DFT results

| formula | space group | case | functional | remark | result | experimental value |
|---|---|---|---|---|---|---|
| Pa-3 CuS2(100) on P4/nmm BaHfN2(001) | - | - | r²SCAN+rVV10 | this method failed a lab check: work of separation | work of separation W_sep 0.835 J/m2 | - |
| CoPtF6 | P-31c, no. 163 | - | MACE-MPA-0 (machine-learned potential) | without LO-TO splitting | highest Γ-point phonon frequency 569 cm-1 | - |
| Cs5NpSe6 | C2/m, no. 12 | - | r²SCAN+rVV10 | - | net spin moment 0.00 μB/atom | - |
| URhGe2 | Immm, no. 71 | - | r2SCAN | - | average volume per atom 19.2 Å^3/atom | - |
| NpSe4Br6 | P-1, no. 2 | - | r²SCAN+rVV10 | - | distance to the convex hull 0.0 meV atom⁻¹; cohesive energy of the solid 3.03 eV per atom; crystallographic density D_x 4.86 g cm⁻³; formation energy E_f calculated with spin–orbit coupling (SOC) -0.785 eV per atom | - |
| a-Ga2O3 | - | antimony incorporated on the gallium site (SbGa), site-averaged | HSE06 | this method failed its lab check; a learned potential made the glass; often metastable | (0/-1) thermodynamic transition level above the valence band edge 4.63 eV; (0/-1) thermodynamic transition level below the conduction band edge -0.90 eV | - |
| Fr2Th(AsO4)2 | I41/amd, no. 141 | - | r2SCAN | - | arsenic 4p occupation number per atom 1.2; DOS-weighted average of E − E_VBM over occupied As 4p states -4.04 eV; oxygen 2p occupation number per atom 4.9; DOS-weighted average of E − E_VBM over occupied O 2p states -1.77 eV | - |
| Ba5Ru2O9Br2 | P63/mmc, no. 194 | - | r2SCAN | - | net spin moment 0.00 μB/atom | - |
| CsRbSiTe3 | C2/m, no. 12 | - | r²SCAN+rVV10 | - | distance to the convex hull 6 meV atom⁻¹; cohesive energy of the solid 3.14 eV per atom; crystallographic density D_x 4.16 g cm⁻³; formation energy E_f calculated with spin–orbit coupling (SOC) -0.814 eV per atom | - |
| Rb2CN2 (rubidium carbodiimide) | C2/m, no. 12 | - | PBEsol | - | lowest optical-branch frequency at the BZ center (negative for an imaginary mode) 55.38 cm-1; direction-averaged optical dielectric constant 2.888; polarization-averaged long-wavelength refractive index 1.699 | - |
| Ag(111) on ZrO2(100) (polar orthorhombic hafnia structure) | - | - | r²SCAN+rVV10 | this method failed a lab check: a work of adhesion's change between two substrates | work of separation W_sep 0.67 J/m2; adhesion work (no more than twice the surface energy of the metal) 0.67 J/m2; Young contact angle θ_Y 117 degrees | Ag on ZrO2: work of adhesion = 0.43 J/m² (liquid metal) |
| LaSnS3 | Pnma, no. 62 | - | r2SCAN | - | perceptual lightness L* 64; a* coordinate in CIELAB color space -3; b* value 1; CIELAB chroma 3 | - |
| ordered Cs0.25Li0.75SrCl3 | Im-3, no. 204 | - | r²SCAN+rVV10 shifted to the HSE06 gap | - | direct-transition absorption onset at α = 10 × 10⁴ cm⁻¹ 7.54 eV; linear absorption coefficient (direct transitions, 589 nm) 0.00 per μm; ideal solar cell efficiency η (thickness L = 0.5 μm, direct absorption) 0.0 % | - |
| Ba2CaUO6 | Fm-3m, no. 225 | - | HSE06 | - | calculated VBM–CBM gap 4.23 eV | - |
| LiGe2N3 | Cmc21, no. 36 | - | r2SCAN | - | average static dielectric constant 9.0; average polar optical phonon energy ħω_po 91 meV; mean phonon frequency 57 meV | - |
| K4ZnF6 | R-3c, no. 167 | - | r2SCAN | - | electric field gradient V_zz at Zn 0.112 ×10²¹ V/m²; Zn quadrupolar asymmetry parameter η_Q 0.00; magnitude of the Zn quadrupole coupling constant 0.331 MHz; highest-frequency Zn NQR line 0.099 MHz; electric field gradient V_zz at F 5.12 ×10²¹ V/m²; F quadrupolar asymmetry parameter η_Q 0.15 | - |
| amorphous Si$_{74}$N$_6$H$_{20}$ (at.%, 2.265 g/cm3) | - | - | r²SCAN+rVV10 | a learned potential made the glass | system pressure 2.7 GPa | - |
| CsCu3O2 | P-3m1, no. 164 | electrons in the conduction band | r²SCAN + spin-orbit coupling | - | 600 K Seebeck coefficient when doped to 1e+18 carriers per cubic centimeter -678 μV/K; 600 K Seebeck coefficient when doped to 1e+19 carriers per cubic centimeter -480 μV/K; 600 K Seebeck coefficient when doped to 1e+20 carriers per cubic centimeter -287 μV/K; 600 K Seebeck coefficient when doped to 1e+21 carriers per cubic centimeter -121 μV/K | - |
| HfCuGaGe | P4/nmm, no. 129 | - | r2SCAN | - | interband ε_2 at 3 eV 17; interband ε_2 at 5 eV 12 | - |
| C10H14CdN8O2 | P-1, no. 2 | - | r²SCAN+rVV10 | - | average volume per atom 10.0 Å^3/atom | volume = 11.07 Å³/atom (293 K, diffraction) |
| MnPt12Ga3 | P4/mmm | - | r2SCAN | - | electric field gradient V_zz at Mn -0.09 ×10²¹ V/m²; Mn quadrupolar asymmetry parameter η_Q 0.00; magnitude of the Mn quadrupole coupling constant 0.707 MHz; highest-frequency Mn NQR line 0.212 MHz | - |
| C10H7Cu3I2N2S | C2/m, no. 12 | - | r²SCAN+rVV10 | - | dE_g/dP -88.3 meV/GPa; calculated hydrostatic deformation potential of the gap (dE_g/dlnV) 1.43 eV; calculated logarithmic volume derivative of the minimum direct bandgap 1.18 eV; hydrostatic bulk modulus 16.1 GPa | - |
| Sc2SnAs | Cmcm, no. 63 | - | r2SCAN | - | E_f -1.09 eV per atom | - |
| a-Se-Te-Ge (32 at.% Te and 5 at.% Ge, balance Se) | - | - | r²SCAN+rVV10 | a learned potential made the glass; its conductivities tend to be high | minimum thermal conductivity κ_min at room temperature from the Cahill model 0.23 W/m-K; high-temperature minimum thermal conductivity (Cahill model) 0.23 W/m-K; longitudinal acoustic (LA) sound velocity v_LA 2.01 km/s; transverse elastic wave velocity 1.08 km/s | - |